Task: estimate the DFT (PBEsol) result for hexagonal CaAuAs [P6₃mc].
Answer: average volume per atom 21.6 Å^3/atom

Q: What does r²SCAN+rVV10 give for CsAgBr2 [P4/nmm]?
A: The average volume per atom is 34.6 Å^3/atom.
In the lab, CsAgBr2 (Cmcm) shows a volume of 33.86 Å³/atom (diffraction).

Q: What does r2SCAN meta-GGA give for MoB [I41/amd] (+1% uniaxial strain along [001])?
A: The average volume per atom is 10.3 Å^3/atom.
Experiment gives unstrained MoB (I41/amd) a volume of 10.23 Å³/atom (diffraction).

Task: estimate the r2SCAN meta-GGA result for monoclinic Na₂LaYSe₄ [P2/m].
Answer: average volume per atom 27.0 Å^3/atom

Task: estimate the DFT (PBEsol) result for cubic BeHg₃S₄ [P4̄3m] ((001) in-plane biaxial strain of +2.4%).
Answer: average volume per atom 22.4 Å^3/atom

Q: What does r²SCAN+rVV10 give for trigonal LiPu₂Br₆ [P3̄1m]?
A: The average volume per atom is 32.1 Å^3/atom.

Task: estimate the r2SCAN meta-GGA result for rhombohedral Na₄Ce₃PmS₈ [R3̄m].
Answer: average volume per atom 24.7 Å^3/atom

Task: estimate the r²SCAN+rVV10 result for monoclinic LiCaBr₃ [P2₁/m].
Answer: average volume per atom 28.9 Å^3/atom